Values from experiment

- MgGa2O4 (alloy, Fd-3m, Z = 8, powder diffraction): unit-cell volume (measured) 567.3 Å³, or 10.13 Å³ per atom
- CaWO4 (scheelite, I41/a, Z = 4): unit-cell volume (measured) 312.3 Å³, or 13.01 Å³ per atom
- Na4CoO3 (Cc, 32 atoms per cell, diffraction): unit-cell volume (measured) 469.5 Å³, or 14.67 Å³ per atom
- ThO2 (cubic, Fm-3m, Z = 4): unit-cell volume (measured) 174.7 Å³, or 14.56 Å³ per atom
- Au (cubic, Fm-3m, 4 atoms per cell): unit-cell volume (measured) 67.42 Å³, or 16.85 Å³ per atom
- Sr8Fe8O23 (I4/mmm, Z = 2, diffraction): unit-cell volume (measured) 919.5 Å³, or 11.79 Å³ per atom
- MgO (Fm-3m, Z = 4, single crystal): unit-cell volume (measured) 74.72 Å³, or 9.34 Å³ per atom
- Au5Ca (C15b, F-43m, 24 atoms per cell): unit-cell volume (measured) 464.9 Å³, or 19.37 Å³ per atom